Computed values

compound	space group	case	method	remark	result	experiment
LiH2F3	Pnma, No. 62	-	r2SCAN+rVV10 shifted to the HSE06 gap	-	E_onset (direct absorption, α = 1/μm) 10.91 eV; computed absorption onset relative to the band gap 0.27 eV; E_onset (direct absorption, α = 10/μm) 11.25 eV; α at 589 nm (direct transitions only) 0.00 per μm; ideal PCE at 0.5 μm absorber thickness (direct transitions only) 0.0 %	-
FeNiCu2(110) surface	P4mm, No. 99	7.1 Å film	rMS-RPBEl	-	computed bandgap 0.00 eV	-
LaAgGa	C2/m	-	DFT-r2SCAN	-	La-site Vzz 4.54 ×10²¹ V/m²; electric field gradient asymmetry η at the lanthanum nucleus 0.44; magnitude of e²qQ/h at the La site 22.6 MHz; highest-frequency La NQR line 4.74 MHz; Ag-site Vzz 10.1 ×10²¹ V/m²; electric field gradient asymmetry η at the silver nucleus 0.36	-
1T-HfSe2	P-3m1	holes	HSE06+SOC	-	absolute Seebeck coefficient S(T = 300 K) at doping level N = 1e+18 cm⁻³ 439 uV/K; absolute Seebeck coefficient S(T = 300 K) at doping level N = 1e+19 cm⁻³ 255 uV/K; absolute Seebeck coefficient S(T = 300 K) at doping level N = 1e+20 cm⁻³ 111 uV/K; absolute Seebeck coefficient S(T = 300 K) at doping level N = 1e+21 cm⁻³ 28 uV/K	-
Sr5CdIr4O18	C2, No. 5	-	DFT-r2SCAN	-	formation energy from the elements -1.71 eV/atom	-
C8H12Br4CuN6	P2_1/c, No. 14	-	r2SCAN+rVV10	-	n(Cu 3d) per atom summed over filled states 9.4; centroid of the occupied Cu 3d PDOS (E_VBM = 0) -1.90 eV; n(C 2p) per atom summed over filled states 2.3; centroid of the occupied C 2p PDOS (E_VBM = 0) -6.17 eV; n(N 2p) per atom summed over filled states 3.4; centroid of the occupied N 2p PDOS (E_VBM = 0) -5.77 eV	-
Li2ZnSnS4	Pc, No. 7	-	DFT-r2SCAN	-	n (E ∥ z) 2.122; index of refraction for b-polarized light 2.169; n (E ∥ a) 2.172	-
Cs2LiF3	C2/m, No. 12	-	DFT-r2SCAN	-	electron effective mass at 9° from c* 0.50 m0; effective mass of electrons in the plane perpendicular to that direction 0.47 m0	-
Pb2NiUS5	Cmc2_1, No. 36	-	DFT-r2SCAN	-	Ni-site Vzz -6.88 ×10²¹ V/m²; electric field gradient asymmetry η at the nickel nucleus 0.95; magnitude of e²qQ/h at the Ni site 26.9 MHz; highest-frequency Ni NQR line 15.4 MHz	-
GaAlBP3	Imm2, No. 44	-	DFT-r2SCAN	-	electron effective mass m* 0.35 m0	-
GaSe	P-6m2	Li substituting for Se (site 1 of 2), 1 in 16	HSE06+D3(BJ)	-	computed largest energy gap near the Fermi level 0.398 eV; computed occupied-unoccupied gap 0.000 eV	undoped GaSe (P-6m2): band gap = 2.0 eV (300 K)
Hf2V3Ru	P6_3/mmc, No. 194	-	DFT-r2SCAN	-	unscreened intraband plasma energy 2.73 eV; minimum principal-axis bare plasma energy ħω_p,min 2.15 eV; lowest volume plasmon energy Ep 9.64 eV; quasi-static Q_LSPR (−ε1/ε2) at 633 nm 0.22; solar absorptivity of the opaque material 37 %; visible light transmission (VLT) through a 10 nm film 17 %	-
TiTaC	C2/m	-	DFT-r2SCAN	-	mean Ti Bader volume 10.2 Å³; mean Ta Bader volume 18.0 Å³; mean C Bader volume 11.9 Å³	-
K2YHfS4	P2/m, No. 10	-	DFT-r2SCAN	-	Y-site Vzz 1.67 ×10²¹ V/m²; electric field gradient asymmetry η at the yttrium nucleus 0.47; Hf-site Vzz 2.94 ×10²¹ V/m²; electric field gradient asymmetry η at the hafnium nucleus 0.67; magnitude of e²qQ/h at the Hf site 240 MHz; highest-frequency Hf NQR line 49.0 MHz	-
Ba2GeO3	P63	-	DFT-r2SCAN	-	density 5.62 g/cm³; formation energy with respect to competing phases 113 meV per atom; cohesive energy Ec 5.16 eV/atom	-
sulfate of potash	Pnma, No. 62	-	DFT-r2SCAN	-	convex hull distance ΔE_hull 0.0 meV per atom; cohesive energy Ec 4.34 eV/atom; density 2.69 g/cm³	density = 2662 kg/m³ (orthorhombic, 298 K)
PtCu3Zn4	Pmma, No. 51	-	DFT-r2SCAN	-	computed bandgap 0.00 eV	-
ThNi2(10-10)/zinc phosphide (100)	-	-	r2SCAN+rVV10	-	shortest nearest-neighbour distance across the interface 2.13 Å; interface dipole -0.34 eV	-
InTa3O9	P2_1/m, No. 11	-	DFT-r2SCAN	-	computed bandgap 3.49 eV	-
CaSb4Te7	P-3m1, No. 164	-	r2SCAN+rVV10	-	specific heat at constant volume at 298 K 0.206 J/g·K	-
disilicon dinitride oxide	Cmc2_1, No. 36	(P_Si + P_Si) complex	DFT-HSE06	-	total spin moment for q = +2 0 μ_B; total spin moment for q = 0 0 μ_B; total spin moment for q = -2 0 μ_B	-
La2CuAu4Al3	P-4m2, No. 115	-	DFT-r2SCAN	-	ωp 4.19 eV; Fermi velocity vF (rms) 5.63 ×10⁵ m/s; figure of merit ρ0λ 16.7 ×10⁻¹⁶ Ω m²; min. plasma freq. 2.92 eV; ωp,max 4.70 eV; ρλ along the most favorable axis 13.4 ×10⁻¹⁶ Ω m²	-
BaCuO2(O2)	P-1, No. 2	-	DFT-r2SCAN	-	magnitude of e²qQ/h at the Cu site 51.5 MHz; highest-frequency Cu NQR line 28.5 MHz	-
cubic rhenium trioxide	-	at 6 GPa	DFT-PBEsol	-	DOS within ~0.2 eV of EF 0.206 states/eV per atom; average Fermi velocity 9.164 10⁵ m/s; polarization-averaged intraband plasma energy 5.947 eV; mean ρ0 × λ over crystal directions 12.73 10⁻¹⁶ Ω m²	ReO3 (Pm-3m) at ambient pressure: plasma energy = 5.5 eV
K2CaBr4	I4/mmm, No. 139	-	DFT-r2SCAN	-	electron effective mass m* 0.41 m0	-
tetragonal zircon bismuth orthovanadate	I4_1/amd, No. 141	Sn_Bi defect	r2SCAN with HSE06 band edges	-	zero-phonon line energy E_ZPL for capture of a hole by the defect with charge -1 2.03 eV; E_rel (h⁺ capture at q = -1) 0.76 eV; average vibrational quantum for hole capture by a center of charge -1 60 meV; lower-bound Huang-Rhys factor for capture of a hole by the defect with charge -1 12.8; peak emission energy Eem for hole capture at charge -1 (if radiative) 1.27 eV	-
Ba2PtZn	P63/mmc	(0001) surface	DFT-r2SCAN	on (0001), next to Ba, Pt and Zn	r2SCAN N2* dissociation barrier 1.81 eV; energy barrier for dissociating gaseous N2 on the surface (r²SCAN) 1.36 eV; N2 dissociated-state energy with the fragments next to each other (r2SCAN meta-GGA) 0.07 eV; r2SCAN saddle-point energy for N2 dissociation 1.363 eV	-
Sc7Si2Te2	Imm2, No. 44	-	DFT-r2SCAN	-	volume 22.2 Å³/atom	-
W3VCN	Imm2	+3% biaxial strain in the (010) plane, other dimensions held	DFT-HSE06	-	DOS within ~0.2 eV of EF 0.268 states/eV per atom; E_strain 51.34 meV per atom; average in-plane normal stress (+ tensile, − compressive) 21.86 GPa	-
Cs2TiF7	C2/c, No. 15	-	r2SCAN shifted to the HSE06 gap	-	computed absorption onset relative to the band gap 0.00 eV; E_onset (direct absorption, α = 10/μm) 2.03 eV; ideal PCE at 0.5 μm absorber thickness (direct transitions only) 19.4 %	-
ordered Ba0.5Sr0.5	Cmmm, No. 65	-	DFT-r2SCAN	-	interband contribution to ε2 at 0.5 eV 45; interband contribution to ε2 at 0.75 eV 28; interband contribution to ε2 at 1 eV 20; interband contribution to ε2 at 1.25 eV 15; interband contribution to ε2 at 1.5 eV 12; interband contribution to ε2 at 2 eV 6.8	-
NaNpS2	R-3m	-	DFT-r2SCAN	-	nearest-neighbour Np–S distance 2.83 Å; nearest-neighbour Na–S distance 2.95 Å	-